DFT results

At the HSE level, lithium pertechnetate (LiTcO4) (space group P-1) shows a calculated least direct gap of 4.81 eV.
At the r2SCAN+rVV10 level, hcp rhenium (space group P6_3/mmc) shows an elastic constant C33 of 728 GPa, an elastic constant C44 of 161 GPa and an elastic constant C66 of 182 GPa. When it is measured, the C33 is 682.7 GPa (single crystal, 300 K), the C44 is 162.5 GPa (single crystal, 300 K) and the C66 is 171.4 GPa (hexagonal, single crystal, 298 K).
According to SevenNet-l3i5 (machine-learned potential), IrNi6Cu5 (space group Immm) has a formation energy of 0.05 eV/atom.
At the r²SCAN level, V5TlSe8 (space group Cm) shows a gap slope with pressure of 8.2 meV/GPa, a calculated gap slope with log volume of -0.45 eV, a calculated least direct gap slope with log volume of -1.64 eV, a log moment slope with log volume of 0.31 and a hydrostatic bulk modulus of 55.2 GPa.
According to HSE, CuAu7 (space group Fmmm) has a formation energy of -0.02 eV/atom.
According to r²SCAN, AlHf2Sc2 (space group Cmcm) has a magnetic moment of 0.00 μB/atom.
At the r2SCAN with HSE06 band edges level, the point defect Mg(La) in lanthanum silver oxysulfide (LaAgOS) (space group P4/nmm) (remark: The perfect crystal gains by a distortion that a defect or a carrier set off in another calculation, so it is probably unstable at 0 K, and these numbers are for the undistorted form) shows a transition level above valence band (0/-1) of 0.02 eV and a transition level below conduction band (0/-1) of 2.35 eV.
At the r2SCAN+rVV10 level, CrY6Te2 (space group P-62m) shows a magnetic moment of 0.00 μB/atom.
According to r²SCAN, Zn5Ni6Si (space group Immm) has a shear modulus of 70.8 GPa, a Young's modulus of 187 GPa, a Poisson ratio of 0.32, a density of 8.55 g/cm³, a hydrostatic bulk modulus of 175 GPa and a universal anisotropy index of 1.4.
At the r²SCAN level, AlZn2Ca2 (space group Immm) shows a colour CIELAB (L*) of 86, a colour CIELAB (a*) of -2, a colour CIELAB (b*) of 9 and a colour CIELAB (C*) of 9.
At the r²SCAN level, a random alloy of Ba0.875Sr0.125Cu2O2 (space group I41/amd) shows a formation energy of -1.50 eV/atom.
At the r²SCAN level, the (100) surface of TiCuGe2 (space group P4/nmm) (ending in TiCuGe2 over TiCuGe2) shows an outer atoms move out from slab middle (Ti) of -0.22 Å, an outer atoms move out from slab middle (Cu) of -0.10 Å and an outer atoms move out from slab middle (Ge) of 0.13 Å.